Within r²SCAN + spin-orbit coupling, p-type transport in hemimorphite (Zn<sub>4</sub>Si<sub>2</sub>O<sub>7</sub>(OH)<sub>2</sub>·H<sub>2</sub>O) is found to have a Seebeck coefficient at 300 K (doping 1e+18 per cm³) of 738 μV/K, a Seebeck coefficient at 300 K (doping 1e+19 per cm³) of 539 μV/K, a Seebeck coefficient at 300 K (doping 1e+20 per cm³) of 343 μV/K and a Seebeck coefficient at 300 K (doping 1e+21 per cm³) of 157 μV/K.
Electron carriers in trigonal ZnO (zinc monoxide) (No. 156) was studied in r²SCAN + spin-orbit coupling, where its Seebeck coefficient at 900 K (doping 1e+18 per cm³) equals -431 μV/K, its Seebeck coefficient at 900 K (doping 1e+19 per cm³) equals -241 μV/K and its Seebeck coefficient at 900 K (doping 1e+20 per cm³) equals -94 μV/K.
trigonal La<sub>3</sub>Se<sub>2</sub>S (No. 164) was studied in r²SCAN+rVV10, where its permittivity at 633 nm (ε1) equals -2.1 and its permittivity at 633 nm (ε2) equals 2.3.
Within r²SCAN with HSE06 band edges, Te vacancy in RuAsTe (P21/c) (in the growth that favours it most) (remark: further charges may be stable) is found to have a formation energy with Fermi level in mid gap of 2.78 eV.
orthorhombic SnPbSeS (No. 25) was studied in r2SCAN meta-GGA, where its longest distance from Sn to its first shell of neighbours equals 3.335 Å.
rhombohedral NpIn<sub>2</sub>CsI<sub>6</sub> (No. 146) was studied in r²SCAN+U, where its electrons per atom (filled shells, Np 5f) equals 4.2, its band centre from the valence band top (filled shells, Np 5f) equals -1.09 eV, its electrons per atom (filled shells, I 5p) equals 5.3 and its band centre from the valence band top (filled shells, I 5p) equals -2.22 eV.
rhombohedral NpSm<sub>3</sub>Cs<sub>3</sub>S<sub>8</sub> (No. 166) was studied in r²SCAN+rVV10, where its electron effective mass equals 4.20 m_e.
hexagonal Sc<sub>2</sub>SbSe (No. 187) was studied in r2SCAN meta-GGA, where its electrons per atom (filled shells, Sc 3d) equals 1.8, its band centre from the Fermi level (filled shells, Sc 3d) equals -2.65 eV, its electrons per atom (filled shells, Sb 5s) equals 1.6, its band centre from the Fermi level (filled shells, Sb 5s) equals -9.80 eV, its electrons per atom (filled shells, Sb 5p) equals 4.0 and its band centre from the Fermi level (filled shells, Sb 5p) equals -2.86 eV.
Within r²SCAN+D3, antifluorite Li2Se (Fm-3m) is found to have a volume of 17.3 Å³/atom. Measurements on Li2Se (Fm-3m) find a volume of 18.05 Å³/atom (diffraction).
Within r²SCAN and r²SCAN+rVV10, RbAu3Se2 (P-3m1) is found to have a highest polar longitudinal frequency of 248 cm-1.
Within r²SCAN+rVV10 shifted to the HSE06 gap, C11H9N3O2S (P21) is found to have a calculated onset above band gap of 0.18 eV and an efficiency of an ideal solar cell 0.5 μm thick by direct absorption of 10.8 %.
monoclinic MgBa<sub>2</sub>O<sub>3</sub> (No. 15) was studied in r2SCAN meta-GGA, where its volume equals 17.7 Å³/atom.
hexagonal Pt<sub>2</sub>CoMnFe<sub>4</sub> (No. 187) (m/n superlattice, m = 1, n = 1) was studied in r2SCAN meta-GGA (remark: doubtful), where its formation energy equals -0.05 eV/atom.
orthorhombic GaIrLaCa (No. 38) was studied in r2SCAN meta-GGA, where its field gradient Vzz (Ca) equals 1.44 ×10²¹ V/m², its field gradient's asymmetry (Ca) equals 0.98, its quadrupole coupling size (Ca) equals 1.42 MHz, its highest NQR line (Ca) equals 0.274 MHz and its field gradient Vzz (La) equals -4.94 ×10²¹ V/m².
monoclinic In<sub>2</sub>C<sub>3</sub>N<sub>6</sub> (No. 12) (uniaxially strained by -1.5% along [100]) was studied in DFT (PBEsol), where its calculated band gap equals 1.22 eV.
Within PBEsol + spin-orbit coupling, tetragonal InPt<sub>2</sub>Y<sub>2</sub> (No. 127) is found to have a superconducting temperature at other mu star (0.10) of 2.6 K and a superconducting temperature at other mu star (0.16) of 1.2 K.
monoclinic AgP<sub>2</sub>VS<sub>6</sub> (No. 13) was studied in M06-SX, where its magnetic moment equals 0.20 μB/atom.
monoclinic Ni<sub>7</sub>PdGe<sub>2</sub>Si<sub>6</sub> (No. 6) was studied in r2SCAN meta-GGA, where its lattice constant a equals 7.730 Å, its lattice constant b equals 3.380 Å and its lattice constant c equals 7.768 Å.
Within r2SCAN meta-GGA, orthorhombic PtZr<sub>2</sub> (No. 62) is found to have a unscreened plasma energy of free electrons of 2.02 eV, a least unscreened plasma energy over polarisations of 1.56 eV, a lowest plasmon of 14.61 eV, a sunlight absorbed by an opaque piece of 45 %, a daylight through a 10 nm film of 25 % and a width of hyperbolic range of 0.00 eV.
Within DFT (PBEsol), Na2CdZn3AlGaS8 (P1) is found to have a lowest optical phonon at the zone centre (negative if imaginary) of 53.43 cm⁻¹, a mean electronic relative permittivity of 5.201 and a long-wavelength refractive index (mean over directions) of 2.280.
trigonal MgBr<sub>2</sub> (magnesium dibromide) (No. 164) was studied in r²SCAN+rVV10 and r²SCAN, where its electron Frohlich coupling equals 1.42, its electron polaron binding equals 53 meV, its electron polaron mass equals 0.38 m_e, its hole Frohlich coupling equals 3.59, its hole polaron binding equals 140 meV and its mean longitudinal polar phonon equals 37 meV.
Within DFT-LDA, Hf4Zn2In5 (P2/m) (remark: doubtful: it includes the strain energy of another functional's geometry) is found to have a formation energy of -0.24 eV/atom.
Within r²SCAN+rVV10, Ca2GaSbP (P21/m) is found to have a volume of 26.6 Å³/atom.
the Ag (111)/B<sub>6</sub>P (0001) interface was studied in r²SCAN+rVV10 with HSE06 band edges (remark: this method failed a lab check: a barrier's change between two metals on one substrate), where its electron barrier equals 1.44 eV and its hole barrier equals 1.76 eV.